Calculated properties

Within GW (G0W0@LDA), TiSnS4 (P-3m1, trigonal) is found to have a calculated band gap of 1.0 eV.
CuZn2GaTe4 (I-42m, tetragonal) was studied in hybrid DFT (HSE06), where its formation energy equals -0.5 eV/atom.
SrNiO3 (P63mc) was studied in r2SCAN+U, where its volume equals 12 Å³/atom.
Within DFT-PBE, ordered Sc0.5Ga0.5N (P3m1, trigonal) is found to have an elastic constant C33 of 189.6 GPa, an elastic constant C44 of 54.33 GPa, a Poisson's ratio (Hill average) of 0.329, a longitudinal speed of sound in a polycrystal of 7.183 km/s, a transverse speed of sound in a polycrystal of 3.626 km/s and an elastic Debye temperature of 510.3 K.
Within DFT (r2SCAN), Ni5GaP (P4/mmm, tetragonal) is found to have a density of 8.31 g/cm³, an energy above competing phases of -39 meV/atom, a cohesive energy of 4.66 eV/atom and a states at Fermi level of 0.14 per eV per atom.
W3Ag (Pm-3m, cubic) was studied in DFT-PBEsol, where its lowest optical phonon at the zone centre (negative if imaginary) equals 135.4 cm⁻¹, its electron-phonon coupling constant λ equals 0.453 and its electrons' mean free path at 300 K equals 7.235 nm.
a (110)-oriented Pd3Te2 surface (Cmcm, orthorhombic) (differently terminated) was studied in DFT (r2SCAN), where its surface energy equals 0.6 J/m2.
Within hybrid DFT (HSE06), ordered PdSe0.75S0.25 (P42/nmc, tetragonal) is found to have a calculated least direct gap of 0.31 eV.
Within PET-OMat-S (machine-learned potential), t-ZrO2 is found to have a volume of 12 Å³/atom. In the lab, it shows a volume of 11.16 Å³/atom (diffraction).
B20 CrSi (spin-unpolarized) was studied in DFT (r2SCAN), where its shear modulus equals 134 GPa and its Young's modulus equals 335 GPa. When CrSi (P213) is measured, the Young's modulus is 269.78 GPa.
Within DFT (r2SCAN), LiMgPtGe (F-43m, cubic) is found to have a least plasma energy over polarisations of 6.44 eV, a share of sunlight that a flat surface absorbs of 38 %, a plasmonic quality −ε1/ε2 at 532 nm of 0.00, a reflectance at 532 nm of 15 %, a transmittance of daylight through a film 10 nm thick of 75 % and a contrast of the reflectance between polarisations at 532 nm of 0 points.
Within DFT (r2SCAN), LuAuSi (P-6m2) is found to have a formation energy of -0.8 eV/atom.